First-principles data

NiPt (Pmma) / r2SCAN / electronic density of states near the Fermi level (within about 0.2 eV): 0.912 states/eV per atom / mean carrier speed at the Fermi energy: 3.539 10⁵ m/s / spin polarization near E_F: -63.39 % / largest local spin magnetic moment μ_spin: 0.952 Bohr magnetons; vs experimental value: Ni0.5Pt0.5 (alloy, Fm-3m): ordered moment = 0.28 μB (for Ni, magnetic diffuse neutron scattering)
ScGe2 (Cmcm), +2% biaxial strain in the (001) plane / r2SCAN / electronic density of states near the Fermi level (within about 0.2 eV): 0.408 states/eV per atom / ΔE vs. the undeformed cell: 6.775 meV/atom / mean biaxial stress (tension positive): 2.901 GPa
V6NiPt (Pm-3), keeping the Ta6NiPt lattice / PBEsol / electronic density of states near the Fermi level (within about 0.2 eV): 1.785 states/eV per atom
Ba2HfZrSb4 (P2/m) / r2SCAN / electronic density of states near the Fermi level (within about 0.2 eV): 0.171 states/eV per atom
Ti2Sn (P63/mmc) / MS0 (remark: doubtful) / electronic density of states near the Fermi level (within about 0.2 eV): 0.451 states/eV per atom
AgSn2Te3 (Immm), +3% [010] uniaxial strain, lateral dimensions fixed / HSE06 / electronic density of states near the Fermi level (within about 0.2 eV): 0.363 states/eV per atom / ΔE vs. the undeformed cell: 7.197 meV/atom / σ_uniaxial (tensile > 0): 2.523 GPa
Sr2Pd4As3Sb (P-4m2) / HSE06 / electronic density of states near the Fermi level (within about 0.2 eV): 0.406 states/eV per atom
CrC2 (P6_422) / LDA (remark: doubtful) / electronic density of states near the Fermi level (within about 0.2 eV): 0.501 states/eV per atom
ZrV2C (Cmcm), keeping the NbV2C lattice / HISS+SOC / electronic density of states near the Fermi level (within about 0.2 eV): 0.483 states/eV per atom
IrCoAl2 (P4/mmm), (001) in-plane biaxial strain of +3%, no out-of-plane cell relaxation / LDA / electronic density of states near the Fermi level (within about 0.2 eV): 0.441 states/eV per atom / mean carrier speed at the Fermi energy: 3.017 10⁵ m/s / largest local spin magnetic moment μ_spin: 0.001 Bohr magnetons / spin polarization near E_F: 3.48 %
HfNbSn (I4/mmm), (001) facet, slab thickness = 15.2 Å / r2SCAN+rVV10 / electronic density of states near the Fermi level (within about 0.2 eV): 0.433 states/eV per atom
CoNi2Se4 (C2/m) / r2SCAN / electronic density of states near the Fermi level (within about 0.2 eV): 0.579 states/eV per atom